DFT results

triclinic K₂SnSe₃ (potassium tin selenide) (space group P1̄), (001) face, Se-terminated, with K beneath
functional: r²SCAN+rVV10
half the trace of the surface stress tensor (tensile positive): 0.2 N/m

cubic Si(100)/tetragonal ZnSiAs₂(100), fit 2
functional: r²SCAN+rVV10
remark: this method missed its lab check
band offset VBM(Si) − VBM(ZnSiAs₂): -0.28 eV
band offset CBM(Si) − CBM(ZnSiAs₂): -0.86 eV

trigonal IrNaAsO₆ (space group P3̄1c)
functional: DFT (r2SCAN)
electron density-of-states effective mass: 3.1 m₀
effective conduction band density of states (300 K): 1.4e+20 per cm³
energy of the next same-spin conduction band above the lowest conduction band: 0.00 eV
m_h: 5.4 m₀
valence band DOS mass: 8.5 m₀
hole effective density of states (Nv) at room temperature: 6.2e+20 per cm³

triclinic BaP₈ (barium phosphide) (space group P1̄), (010) face, P-terminated, with BaP₂ beneath
functional: DFT (r2SCAN)
E_vac − E_F: 4.30 eV

monoclinic MnCu₄Si₂S₇ (space group C2)
functional: DFT (r2SCAN)
remark: without LO-TO splitting
maximum zone-center phonon frequency (no LO-TO splitting): 536 cm⁻¹

tetragonal V₂Co₉Ni intermetallic (space group P4/mmm)
functional: DFT (r2SCAN)
bare Drude plasma energy: 3.58 eV
energy of the lowest-lying plasmon: 12.23 eV
localized surface plasmon resonance quality factor −ε_1/ε_2 at 633 nm: 0.28
total solar absorptance of an opaque surface: 33 %
VLT (10 nm film): 13 %
hyperbolic bandwidth: 0.00 eV

rhombohedral Lu₂FeAl₃ intermetallic (space group R3̄m), (202̄5) face
functional: DFT (r2SCAN)
E_surf: 1.63 J/m²

rhombohedral Ga₄InP₂Sb₃ (space group R3m), under 4 GPa pressure
functional: PET-MAD-S 1.6 (machine-learned potential)
lowest ω_opt(Γ) (< 0 if imaginary): 33.35 cm⁻¹

cubic Ag₃ZrF₈ (silver zirconium fluoride) (space group Pm3̄m)
functional: DFT (r2SCAN)
d(log moment)/d(log volume): 0.06
hydrostatic bulk modulus: 91.9 GPa

orthorhombic BaCO₃(001)/rhombohedral MoS₂(0001)
functional: r²SCAN+rVV10 with HSE06 band edges
band offset VBM(BaCO₃) − VBM(MoS₂): -0.30 eV
band offset CBM(BaCO₃) − CBM(MoS₂): 4.56 eV

orthorhombic SrSc₂S₄ (strontium scandium sulfide) (space group Pnma)
functional: DFT (r2SCAN)
shear modulus G: 43.1 GPa
Young's modulus of elasticity: 108 GPa
Poisson's ratio: 0.26
calculated density: 3.34 g/cc
hydrostatic bulk modulus: 74.9 GPa
A_U: 0.09

tetragonal Ba₂IrO₄ (barium iridium oxide) (space group I4/mmm)
functional: DFT (LDA)
V/N: 14.6 Å^3/atom

trigonal Ni₁₅CuSi₂₄ (nickel copper silicide) (space group P3m1), Cu as a dilute alloying solute
functional: DFT (r2SCAN)
impurity solution enthalpy: 0.37 eV
dopant solution enthalpy ΔH_sol at the solid solubility limit: 0.45 eV
ΔV per solute atom: 2.6 Å3
binding energy of the impurity-vacancy pair: -0.06 eV

orthorhombic KLaHgSe₃ (potassium lanthanum mercury selenide) (space group Cmcm)
functional: r²SCAN+rVV10
energy above the convex hull: 16 meV per atom
cohesive energy of the solid: 3.80 eV atom⁻¹
calculated density: 5.68 g/cc
DFT+SOC formation energy: -1.475 eV atom⁻¹

α-Al2O3 (space group R-3c), N on O's site
functional: r²SCAN with HSE06 band edges
remark: further charges may be stable
emission FWHM at room temperature for electron capture in charge state 0: 0.83 eV

triclinic C₃₄H₃₀O₈ (space group P1̄)
functional: r²SCAN + spin-orbit coupling
hole-band spin splitting: 0.00 meV
coefficient α of the SOC-induced valence-band spin splitting: 0.00 eV Å
spin splitting of the conduction band: 0.00 meV
conduction-band spin-splitting constant α: 0.00 eV Å

Sc4FeGa3 (space group P4/mmm)
functional: DFT (r2SCAN)
calculated density: 5.10 g/cc

orthorhombic Sr₂Au₂Zn intermetallic (space group Immm)
functional: DFT (r2SCAN)
interband imaginary permittivity ε″ at 0.5 eV: 69
interband imaginary permittivity ε″ at 0.75 eV: 45
interband imaginary permittivity ε″ at 1 eV: 34
interband imaginary permittivity ε″ at 1.25 eV: 27
interband imaginary permittivity ε″ at 1.5 eV: 25
interband imaginary permittivity ε″ at 2 eV: 8.7

orthorhombic Ba₅Si₂N₆ (space group P2₁2₁2₁), V_{N} center, crystallographic site 4a located at 0.16, 0.74, 0.71
functional: r²SCAN with HSE06 band edges
remark: further charges may be stable
emission FWHM at room temperature for electron capture in charge state +2: 0.48 eV

tetragonal B₃As₂Sb (space group I4̄m2), under 2.5 GPa pressure
functional: DFT (PBEsol)
remark: without LO-TO splitting
maximum zone-center phonon frequency (no LO-TO splitting): 701 cm⁻¹

monoclinic Na₃Pm₂TmSe₆ (sodium promethium thulium selenide) (space group C2/m)
functional: r²SCAN+rVV10
energy spacing of the two uppermost valence bands: 0.00 eV

CaFeTeO6 (space group P312)
functional: r²SCAN+U
shear modulus G: 51.0 GPa
Young's modulus of elasticity: 132 GPa
Poisson's ratio: 0.29
calculated density: 4.65 g/cc
hydrostatic bulk modulus: 98.0 GPa
A_U: 0.80

tetragonal spinel LiZnNbO4 (space group P4322)
functional: HSEsol
calculated band gap E_g: 4.62 eV

tetragonal Fe₆ZnGe (iron zinc germanide) (space group P4/mmm)
functional: hybrid DFT (HSE06)
remark: doubtful: it relaxed to a cell whose proportions differ from the given one's by over 8%; without LO-TO splitting
maximum zone-center phonon frequency (no LO-TO splitting): 282 cm⁻¹

amorphous Hf70Al23Ta7 oxide
functional: r²SCAN+rVV10
remark: a learned potential made the glass; this method failed its lab check; its conductivities tend to be low
AF thermal conductivity at 600 K: 0.978 W/m·K

monoclinic K₃Pm₂YSe₆ (potassium promethium yttrium selenide) (space group C2/m)
functional: r²SCAN+rVV10
conduction-band effective mass: 0.53 m₀

La2BiAs (space group P63/mmc)
functional: r²SCAN+rVV10
E_F-referenced center of mass of the occupied Bi 6p partial DOS: -1.40 eV
number of electrons in occupied 4s states per As atom: 1.5
E_F-referenced center of mass of the occupied As 4s partial DOS: -10.09 eV
number of electrons in occupied 4p states per As atom: 3.9
E_F-referenced center of mass of the occupied As 4p partial DOS: -2.16 eV

LaIrSn2 (space group Immm), 119Sn Mössbauer spectrum
functional: DFT (r2SCAN)
average Mössbauer isomer shift (IS) referenced to CaSnO₃ or SnO₂: 1.84 mm/s

tetragonal cerium tetraboride (space group P4/mbm)
functional: BLYP
enthalpy of formation: -0.59 eV atom⁻¹

V3Mo2Pd (space group P4/mmm)
functional: r²SCAN + spin-orbit coupling
magnetocrystalline anisotropy K: -0.21 MJ/m³
anisotropy energy E_ani: -0.055 meV per magnetic atom

monoclinic disodium tetrafluoroberyllate (space group P2₁/c)
functional: DFT (r2SCAN)
calculated minimum direct energy gap: 7.80 eV

rhombohedral KYS₂ (potassium yttrium sulfide) (space group R3̄m), -1% equibiaxial strain in (112̄0)
functional: DD-r²SCANH
calculated band gap E_g: 4.06 eV
observed: KYS2 (R-3m): band gap 4.01 eV (doped, band edge in photoluminescence excitation)